First-principles data

Q: What does r²SCAN+rVV10 give for cubic KHgF3(100) deposited on orthorhombic Si2CN4(100)?
A: The ideal work of separation is 1.98 J m-2, the minimum interfacial distance is 1.60 Å and the interface dipole (ID) is -0.175 eV.

Q: What does DFT-r2SCAN give for the Fe-Ru-Ir compound FeRuIr2 (I4/mmm)?
A: The principal component of the electric field gradient at the iron site is -0.58 ×10²¹ V/m².

Q: What does r²SCAN+rVV10 give for cubic Fe4N(111) deposited on cubic PdCu3(111), lattice match 2?
A: The ideal work of separation is 4.20 J m-2, the minimum interfacial distance is 2.53 Å and the interfacial contact potential is -0.00116 eV.

Q: What does DFT-r2SCAN give for lithium thallium gallium selenide (Li2TlGaSe4) (I-4)?
A: The calculated energy gap is 1.67 eV.

Q: What does r²SCAN+rVV10 give for lanthanum magnesium nitride (La3MgN) (Cmmm)?
A: The R(450 nm) is 50 %, the R(550 nm) is 56 %, the R(633 nm) is 60 % and the R(650 nm) is 61 %.

Task: estimate the DFT-r2SCAN result for plutonium iridium boride (PuIr3B2) (P6/mmm).
Answer: lightness in the CIE L*a*b* color space 73, CIELAB a* 2, colour coordinate b* 0.00 and CIELAB chroma C* 2

Q: What does r²SCAN shifted to the HSE06 gap give for Ca2GeP2 (Cmc21)?
A: The calculated absorption onset relative to the band gap is 0.40 eV, the optical absorption edge at 10 μm⁻¹ (direct transitions only) is 1.90 eV, the 589 nm absorption coefficient due to k-conserving transitions is 22 per μm and the ideal solar cell efficiency for a 0.5 μm thick absorber with direct absorption only is 15.6 %.

Task: estimate the r²SCAN+rVV10 result for cubic FeCo(110) deposited on cubic Cs2PtCl6(110).
Answer: minimum interfacial distance 2.35 Å and interface dipole (ID) -0.322 eV

Task: estimate the BEEF-vdW result for Zr3S2Se2Te2 (P3m1).
Answer: calculated energy gap 0.00 eV

Task: estimate the r²SCAN+U result for calcium tantalum vanadium oxide (Ca2TaVO6) (P-1).
Answer: E_hull 14 meV/atom, volumetric mass density 5.79 g/cm3 and formation enthalpy with spin-orbit coupling -3.226 eV per atom

Task: estimate the DFT-HSE06 result for the complex formed by a substitutional Al impurity at the Zn site and a substitutional Al impurity at the Zn site in wurtzite zinc monoxide (P63mc).
Answer: Eb for Fermi energy at the valence band edge (> 0 is attractive) -0.60 eV, Eb for Fermi energy at mid-gap (> 0 is attractive) -0.60 eV, Eb for Fermi energy at the conduction band edge (> 0 is attractive) -0.60 eV and Eb for neutral pair from neutral constituents (> 0 is attractive) -0.60 eV

Task: estimate the DFT-r2SCAN result for LiLu2Ir (Fm-3m).
Answer: R(450 nm) 37 %, R(550 nm) 37 %, R(633 nm) 38 % and R(650 nm) 41 %

Q: What does r²SCAN+rVV10 give for amorphous La58Hf42 oxide (remark: a learned potential made the glass; this method failed its lab check; its conductivities tend to be low)?
A: The κAF at 600 K is 0.833 W m-1 K-1.

Task: estimate the PBE0 result for a substitutional Si impurity at the Sn site in tetragonal rutile tin(IV) oxide.
Answer: trap level Et − Ev (+/0) 0.87 eV

Task: estimate the r²SCAN+rVV10 result for Cd3In2Se3S3 (R3).
Answer: number of electrons in occupied 4d states per Cd atom 10, Cd 4d-band center vs. VBM (occupied states) -7.75 eV, number of electrons in occupied 5s states per In atom 1.0, In 5s-band center vs. VBM (occupied states) -6.37 eV, number of electrons in occupied 5p states per In atom 1.5 and number of electrons in occupied 4p states per Se atom 5.0

Task: estimate the HSE06+SOC result for the Al0.375Ga0.625N/GaN interface grown on GaN(0001) (remark: this method failed a lab check: barrier for holes).
Answer: ΔEv (Al0.375Ga0.625N relative to GaN) -0.236 eV

Task: estimate the DFT-r2SCAN result for holmium copper phosphide (HoCuP2) (P4/nmm).
Answer: mean Bader basin volume V_Bader of Ho 14.8 Å³, mean Bader basin volume V_Bader of Cu 11.5 Å³ and mean Bader basin volume V_Bader of P 20.0 Å³

Q: What does r²SCAN+rVV10 give for thallium calcium scandium chloride (TlCaScCl6) (P-31c)?
A: The principal component of the electric field gradient at the thallium site is -0.72 ×10²¹ V/m², the EFG asymmetry parameter η at the Tl site is 0.00, the principal component of the electric field gradient at the calcium site is 0.71 ×10²¹ V/m², the EFG asymmetry parameter η at the Ca site is 0.00, the unsigned quadrupole coupling constant (QCC) of Ca is 0.702 MHz and the highest nuclear quadrupole resonance frequency of calcium is 0.150 MHz.

Task: estimate the DFT-r2SCAN result for the Ta-Cr-Cu compound Ta2Cr3Cu (R-3m).
Answer: density of states N(E) averaged over approximately EF ± 0.2 eV 0.920 states/eV per atom

Q: What does r²SCAN+U+rVV10 give for potassium lead chromium chloride (KPbCrCl6) (P312)?
A: The enthalpy of formation is -1.55 eV per atom.

Q: What does DFT-r2SCAN give for barium palladium copper antimonide (Ba2Pd3CuSb4) (P-4m2)?
A: The unscreened intraband plasma energy is 3.99 eV, the minimum principal-axis bare plasma energy ħω_p,min is 2.77 eV, the lowest volume plasmon energy Ep is 11.99 eV, the LSPR quality factor −ε′/ε″ (λ = 633 nm) is 0.46, the solar absorptance of an opaque sample is 45 % and the luminous transmittance T_lum for a 10 nm thin film is 56 %.

Q: What does DFT-r2SCAN give for radium magnesium chromium oxide (RaMgCr2O8) (P-3m1)?
A: The ΔE(VB1–VB2) is 0.18 eV.

Task: estimate the DFT-PBEsol result for a substitutional Sn impurity at the As site (site 1 of 2) in Rb2As2SSe3 (P1) (1 in 8).
Answer: total spin magnetic moment of the cell 1 μ_B and highest spin moment of any atom 0.160 μ_B

Q: What does DFT-r2SCAN give for h-tungstia (P63/mcm)?
A: The ΔE(VB1–VB2) is 0.00 eV.

Task: estimate the DFT-r2SCAN result for Pb3CdF8 (Pm-3m).
Answer: electron effective mass m* 1.30 m_e

Q: What does DFT-HSE06 give for O vacancy in amorphous Al3O3N (mean over sites) (remark: this method missed its lab check in oxides; a learned potential made the glass)?
A: The vertical level position in the gap measured from EV, charge change +1 to +2 is 0.47 eV, the unrelaxed charge transition level, energy below E_CBM, +1 → +2 in the +1 geometry is 4.10 eV, the vertical level position in the gap measured from EV, charge change +1 to 0 is 4.07 eV, the unrelaxed charge transition level, energy below E_CBM, +1 → 0 in the +1 geometry is 0.50 eV, the vertical level position in the gap measured from EV, charge change 0 to +1 is 0.74 eV and the unrelaxed charge transition level, energy below E_CBM, 0 → +1 in the 0 geometry is 3.83 eV.

Q: What does r²SCAN+rVV10 give for cesium palladium uranium sulfide (CsPdUS3) (Cmcm)?
A: The enthalpy of formation is -1.47 eV per atom.

Task: estimate the r²SCAN+rVV10 result for a (10-10)-oriented surface of potassium sodium aluminum antimonide (K6Na3AlSb4) (P63/mmc) (Na termination above Al, from the bulk band edges).
Answer: surface electron affinity (EA) 1.72 eV

Q: What does DFT-r2SCAN give for the Ti-Cu-Ga compound TiCu2Ga3 (Cmmm)?
A: The volume-normalized absorption cross section of a small nanosphere in water (400–700 nm) is 11 μm²/μm³ and the volume-normalized absorption cross section of a small nanosphere in water (700–1350 nm) is 5.9 μm²/μm³.

Task: estimate the r²SCAN+SOC result for strontium scandium indium sulfide (Sr2ScInS5) (Cmc21).
Answer: spin splitting of the valence band 5 meV, linear-in-k valence-band spin-splitting parameter 0.11 eV Å and conduction-band spin splitting 0.00 meV

Task: estimate the DFT-r2SCAN result for Cu2SiS3 (Cmc21).
Answer: atomic volume 17.4 A^3/atom

Task: estimate the r²SCAN+rVV10 result for r-boron nitride (remark: doubtful: two programs disagree under rev-vdW-DF2).
Answer: 300 K lattice thermal conductivity (LTC) transverse to the c axis 385.5 W m-1 K-1 and c-axis κ_lat at 300 K 9.393 W m-1 K-1
Experiment gives BN (P63/mmc) a thermal conductivity of 3.3 W/(m K) (along c, 295 K, thermoreflectance). Experiment gives BN (hexagonal, P63/mmc) a thermal conductivity of 400 W/(m K) (in the basal plane, 298 K, bulk, approximate).